Calculated properties

Formula  Space group  Case  Functional  Remark  Result  measured
BaMgPt₂Sn  I4̄m2, No. 119  -  r2SCAN meta-GGA  -  absorption cross section per particle volume (C_abs/V) for a small sphere immersed in water, 400 to 700 nm 25 μm²/μm³; absorption cross section per particle volume (C_abs/V) for a small sphere immersed in water, 700 to 1350 nm 6.8 μm²/μm³  -
InAlSe₃  P6₁, No. 169  -  an estimate of the branch point (r²SCAN+rVV10)  -  E_CNL − E_V 1.25 eV  -
MnTe₂  R3̄m, No. 166  -  r²SCAN+rVV10  -  Mn magnetic moment 3.62 μ_B; Te magnetic moment -0.20 μ_B  MnTe2 (Pa-3): ordered moment = 4.28 μB (for Mn, at 4 K)
TaTi₂Mo₃  I4/mmm, No. 139  -  HSE06 hybrid DFT  -  calculated band gap 0.00 eV  -
CaLu₂S₄  Pnma, No. 62  -  r2SCAN meta-GGA  -  static relative permittivity 14.6  -
SrPdPt2Ga2  P-3m1  -  r2SCAN meta-GGA  -  Pd 4d orbital occupancy per atom 9.3; normalized first moment of the occupied Pd 4d projected density of states about E_F -2.88 eV; Pt 5d orbital occupancy per atom 9.1; normalized first moment of the occupied Pt 5d projected density of states about E_F -3.30 eV; Ga 4s orbital occupancy per atom 1.3; normalized first moment of the occupied Ga 4s projected density of states about E_F -6.72 eV  -
KMnPuBr6  P-31c  -  HSE06 hybrid DFT  -  calculated band gap 3.39 eV  -
K₂LiPaO₄  P2/m, No. 10  -  r2SCAN meta-GGA  -  O 2p orbital occupancy per atom 4.8; barycentre of the filled part of the O 2p band referenced to the valence band edge E_v -1.82 eV  -
ordered Ga₀.₅Al₀.₅As  Pmm2, No. 25  at the lattice parameters of GaAlP₂  DFT (PBEsol)  -  lowest zone-center optical phonon frequency (negative if imaginary) 53.70 1/cm  -
2H-WS₂  P6₃/mmc, No. 194  (Hᵢ–Nb_W) defect complex  HSE06 hybrid DFT  -  complex binding energy (> 0 is attractive) for Fermi level at the valence band maximum 0.80 eV; complex binding energy (> 0 is attractive) for Fermi level in the middle of the gap 0.80 eV; complex binding energy (> 0 is attractive) for neutral pair from neutral constituents 1.82 eV  -
Ga₂Se₃  I4₁md, No. 109  -  r²SCAN+rVV10  -  average net Bader charge per Ga atom 1.06 e; average net Bader charge per Se atom -0.71 e  -
melt-quenched amorphous Si₃₃.₃₃O₆₆.₆₇  -  point defect Pd_Si  HSE06 hybrid DFT  this method failed its lab check; a learned potential made the glass; HSE06 spreads holes too much in silica  std. dev. of the +1/0 charge transition level (above VBM, over sites) 0.38 eV; std. dev. of the 0/-1 charge transition level (above VBM, over sites) 0.21 eV; std. dev. of the -1/-2 charge transition level (above VBM, over sites) 0.17 eV  -
3C-GaP  -  (S_P–N_P) defect complex  r2SCAN meta-GGA  the host may rearrange around N_P–S_P(-1)  (−1/+1) transition level above the valence band 1.57 eV  -
Zn2InN  Pmc21  -  r2SCAN meta-GGA  -  volume per atom 15.3 A^3/atom  -
Pd₃AuGa₄  R3, No. 146  -  r2SCAN meta-GGA  -  Ga 4p orbital occupancy per atom 2.1; normalized first moment of the occupied Ga 4p projected density of states about E_F -4.51 eV  -
Pb₃₁TcSe₃₂  I4/mmm, No. 139  -  r²SCAN+rVV10  -  volume per atom 28.7 A^3/atom  -
Cs3In2BiAs2  Cmce  -  r²SCAN+rVV10  -  E_form -0.56 eV/atom  -
MnFe₄SiB₂  I4/mcm, No. 140  -  r2SCAN meta-GGA  -  ε′(633 nm) -1.7; imaginary part of the relative permittivity at 633 nm 22  -
ScMgAu4  C2/m  -  r2SCAN meta-GGA  -  shortest Mg–Au distance 2.84 Å; Au–Au nearest-neighbor distance 2.85 Å; shortest Sc–Au distance 2.87 Å  -
Sn₅HgSe₆  C2/m, No. 12  point defect Pb_Sn (site 1 of 3), 1 of 15 replaced  r2SCAN meta-GGA  -  mean density of states in a window of roughly ±0.4 eV centred on E_F 0.243 states/eV per atom  -
Y₂VAu₃  R3̄m, No. 166  -  HSE06 hybrid DFT  -  net spin moment 0.74 μ_B/atom  -
CuWF₈  P1̄, No. 2  -  r²SCAN+rVV10  -  calculated smallest valence-to-conduction band separation at the same k-point 1.58 eV  -
CsLu(SeO₃)Br₂  P2₁/c, No. 14  -  HSE06 hybrid DFT  -  calculated band gap 5.60 eV  -
Zr₂AuAl₂  P4/mbm, No. 127  -  r2SCAN meta-GGA  -  magnitude of the Al quadrupole coupling constant 5.51 MHz; Al NQR frequency ν_NQR (highest line) 1.65 MHz  -
Mg4P6N12S  I-43m  -  HSE06 hybrid DFT  -  calculated band gap 6.35 eV  -
NaMgAs  P4/nmm  electrons  HSE06 + SOC  -  thermopower S with 1e+18 carriers/cm³ at 900 K -414 uV/K; thermopower S with 1e+19 carriers/cm³ at 900 K -228 uV/K; thermopower S with 1e+20 carriers/cm³ at 900 K -121 uV/K  -
Na3LiFeH6  R-3c  -  HSE06 hybrid DFT  -  calculated band gap 3.71 eV  -
TlNiIrCl₆  P312, No. 149  -  r²SCAN+U+rVV10  -  magnitude of the Ni spin magnetic moment with spin-orbit coupling 1.67 μ_B  -
Cs2InBi3  R3m  -  r²SCAN+rVV10  -  E_form -0.38 eV/atom  -
baddeleyite-type HfO₂  -  (V_Hf–Ti_Hf) defect complex  PBE0  some electrons of Ti_Hf–v_Hf(-5) may be the host's own; Ti_Hf–v_Hf(-5) may not be converged; Ti_Hf–v_Hf can rearrange into a lower defect; v_Hf(-4) may not be converged  complex binding energy (> 0 is attractive) for (Ti_Hf–V_Hf) (q = -5) from Ti_Hf (q = -1) + V_Hf (q = -4) -0.58 eV  -
La2NiPtC  P4/mmm  -  r2SCAN meta-GGA  -  DOS at the Fermi level 0.47 per eV per atom  -
HoP(100) surface  Fm3̄m, No. 225  -  r²SCAN+rVV10  -  WF 4.18 eV  -